FrCeAuS3 [Cmcm, No. 63] | r²SCAN+rVV10 | VB1–VB2 splitting: 0.00 eV
MgAl2S4/antimonene vdW heterojunction | HSE06 with r²SCAN's spin-orbit shift | theoretical energy gap of antimonene: 1.47 eV | theoretical energy gap of MgAl2S4: 3.02 eV
KTl2CeBr6 [P21/c, No. 14] | r²SCAN+U | net magnetic moment μ: 0.10 μB/atom
RbKSi2O5 [P21/c] | DFT (r2SCAN) | volume per atom: 16.2 Å³ per atom
Ac2MnPuS6 [R-3] | r²SCAN shifted to the HSE06 gap | n_⊥c (λ = 589 nm): 2.55 | c-axis refractive index at 589 nm: 2.49
UNpFeIr [F-43m] | DFT (r2SCAN) | CIELAB lightness L*: 83 | CIE 1976 a* coordinate: 1 | CIE 1976 b* coordinate: 1 | chroma (C*_ab): 1
BaHI [P4/nmm, No. 129], T = 300 K | r²SCAN+rVV10 | 100 × F_cubic/F_harmonic at classical thermal displacements: 20 | 100 × τ_4ph⁻¹/τ_total⁻¹ for heat-carrying modes: 22 | percentage contribution of tunneling to thermal conductivity: 4
Co2VTe3 [P21/m, No. 11] | r²SCAN+rVV10 | ⟨q_Bader⟩(Co): -0.09 e | ⟨q_Bader⟩(V): 1.11 e | ⟨q_Bader⟩(Te): -0.31 e
NbS [P-6m2, No. 187], under biaxial strain of -2% in the (10-10) plane | r²SCAN+rVV10+SOC | volume per atom: 15.2 Å³ per atom; vs experiment: unstrained NbS (P-6m2): volume 15.55 Å³/atom (diffraction)
Pt2NiSn [P4/mmm, No. 123] | DFT (r2SCAN) | number of 5d electrons per platinum atom in filled states: 9.1 | occupied Pt 5d band centre relative to E_F: -3.72 eV | number of 3d electrons per nickel atom in filled states: 8.9 | occupied Ni 3d band centre relative to E_F: -1.56 eV | number of 5s electrons per tin atom in filled states: 1.4 | occupied Sn 5s band centre relative to E_F: -8.45 eV
Be6ZnS2Se5 [R3m, No. 160] | PBE0 | theoretical band gap: 3.33 eV
MoTaNb2W4 [C2/m, No. 12] | PET-OMat-S (machine-learned potential) | frequency of the lowest Γ-point optical mode (negative values denote imaginary frequencies): 136.5 cm⁻¹
ScZr2Rh5 [Pbam, No. 55] | DFT (r2SCAN) | ε_2^inter(3 eV): 20 | ε_2^inter(5 eV): 14
Aem2 Bi2TeO5(100)/R3m MoS2(0001) | r²SCAN+rVV10 | separation work: 0.36 J/m2 | shortest interatomic distance across the interface: 3.21 Å | interface dipole barrier: -0.11 eV
FrLiSO4 [Pnma, No. 62] | DFT (r2SCAN) | volume per atom: 16.7 Å³ per atom
Ni2V2O7 [P21/c, No. 14] | r²SCAN+U | u_rms(Ni) along a at 298 K: 0.071 Å | rms displacement of Ni along the b axis at 298 K: 0.070 Å | square root of the c-axis mean-square displacement (MSD) of Ni at 298 K: 0.069 Å | u_rms(V) along a at 298 K: 0.066 Å | rms displacement of V along the b axis at 298 K: 0.062 Å | square root of the c-axis mean-square displacement (MSD) of V at 298 K: 0.067 Å